Computed values

| formula | symmetry | system | functional | remark | result | experiment |
|---|---|---|---|---|---|---|
| Ba$_5$In$_2$Sb | I4/mcm, tetragonal | - | r2SCAN | - | electron occupation of the 5s subshell per antimony atom 1.8; centroid of the occupied Sb 5s PDOS (E$_F$ = 0) -8.69 eV; electron occupation of the 5p subshell per antimony atom 4.9; centroid of the occupied Sb 5p PDOS (E$_F$ = 0) -1.95 eV | - |
| CoTh$_3$Te$_2$ | C2/m, monoclinic | - | r2SCAN | - | density 9.36 g/cc; E$_{hull}$ (compound itself excluded from the hull) -57 meV atom⁻¹; cohesion energy 5.50 eV per atom; DOS at the Fermi level 0.39 per eV per atom | - |
| PdSiP2 | Ima2 | - | PBEsol | - | formation enthalpy -0.23 eV per atom | - |
| CaTiGeO$_5$ | C2/c, monoclinic | electrons as charge carriers | HSE06 + spin-orbit coupling | - | Seebeck coefficient at 900 K and a carrier concentration of 1e+18 cm⁻³ -724 uV/K; Seebeck coefficient at 900 K and a carrier concentration of 1e+19 cm⁻³ -526 uV/K; Seebeck coefficient at 900 K and a carrier concentration of 1e+20 cm⁻³ -334 uV/K; Seebeck coefficient at 900 K and a carrier concentration of 1e+21 cm⁻³ -173 uV/K | - |
| pyrochlore Y$_2$Mn$_2$O$_7$ | - | - | PBEsol+U | without LO-TO splitting | ω$_{max}$(Γ) 667 1/cm | highest zone-centre phonon = 591 cm⁻¹ (powder, Raman) |
| HfZrFeSi2 | C2/m | - | r2SCAN | - | electron occupation of the 5d subshell per hafnium atom 3.2; centroid of the occupied Hf 5d PDOS (E$_F$ = 0) -2.18 eV; electron occupation of the 4d subshell per zirconium atom 3.2; centroid of the occupied Zr 4d PDOS (E$_F$ = 0) -2.57 eV; electron occupation of the 3d subshell per iron atom 6.9; centroid of the occupied Fe 3d PDOS (E$_F$ = 0) -2.24 eV | - |
| HfTa$_2$AlC$_2$ | P6$_3$/mmc, hexagonal | - | PBEsol+DMFT at 600 K with a fixed double counting, paramagnetic | - | DMFT bandgap E$_g$ in the PM phase 0.0 eV; DMFT quasiparticle mass enhancement m*/m$_b$ 1.05; γ per formula unit (DMFT) 3.8 mJ/(mol K²); maximum DMFT instantaneous local moment √⟨m_z²⟩ 1.65 μB; maximum single-axis long-lived local moment of the paramagnetic phase from DMFT 0.05 μB | - |
| tetragonal W$_5$Si$_3$(110)/zinc-blende AlSb(110) | - | - | r2SCAN+rVV10 | - | d$_{min}$ (film–substrate) 2.40 angstrom; dipole potential step across the interface 0.25 eV | - |
| V$_2$FePd$_5$ | Pbam, orthorhombic | - | r2SCAN | - | electron occupation of the 3d subshell per vanadium atom 3.7; centroid of the occupied V 3d PDOS (E$_F$ = 0) -1.85 eV; electron occupation of the 3d subshell per iron atom 6.5; centroid of the occupied Fe 3d PDOS (E$_F$ = 0) -3.46 eV; electron occupation of the 4d subshell per palladium atom 9.3; centroid of the occupied Pd 4d PDOS (E$_F$ = 0) -3.40 eV | - |
| orthorhombic PbZrO$_3$(100)/rhombohedral Ba$_3$Nb$_2$O$_8$(01$\bar{1}$2) heterointerface | - | - | r2SCAN+rVV10 with HSE06 band edges | - | valence band offset E$_v$(PbZrO$_3$) − E$_v$(Ba$_3$Nb$_2$O$_8$) 1.31 eV; conduction band offset E$_c$(PbZrO$_3$) − E$_c$(Ba$_3$Nb$_2$O$_8$) -1.35 eV | - |
| ZrPt$_5$ | Cmmm, orthorhombic | - | r2SCAN | - | compression modulus 242 GPa | - |
| K$_3$TaF$_8$ | P6$_3$mc, hexagonal | - | r2SCAN | signs depend on the cell's orientation | piezoelectric coefficient d$_{15}$ 4.6 pC/N; piezoelectric coefficient d$_{31}$ 3.7 pC/N; piezoelectric coefficient d$_{33}$ -10.9 pC/N | - |
| MnP-type PtSi | - | isolated Ge impurity | r2SCAN | it replaces Si; with a chemical potential of -0.44 eV for the replaced atom | solution energy relative to the elemental solute 0.03 eV | - |
| LiOH | P4/nmm, tetragonal | - | r2SCAN+rVV10 | - | EFG tensor eigenvalue V$_{zz}$ for Li 0.086 ×10²¹ V/m²; Li quadrupolar asymmetry parameter η$_Q$ 0.00; abs(C$_Q$) for Li 0.083 MHz; position of the highest-frequency peak in the lithium NQR spectrum 0.042 MHz; EFG tensor eigenvalue V$_{zz}$ for O 13.7 ×10²¹ V/m²; O quadrupolar asymmetry parameter η$_Q$ 0.00 | - |
| Mg$_2$Cr$_3$TiS$_8$ | R$\bar{3}$m, rhombohedral | T/K = 600 | r2SCAN | - | median mean free path of heat-carrying phonons 53 nm; thermal-conductivity-weighted median phonon group velocity 3.4 km/s; median phonon scattering time for heat-carrying modes 14 ps | - |
| PtAl | P4/nmm, tetragonal | - | RPA@r2SCAN | - | formation enthalpy -0.99 eV per atom | PtAl (P213): formation enthalpy = -47.95 kcal/mol (298 K) |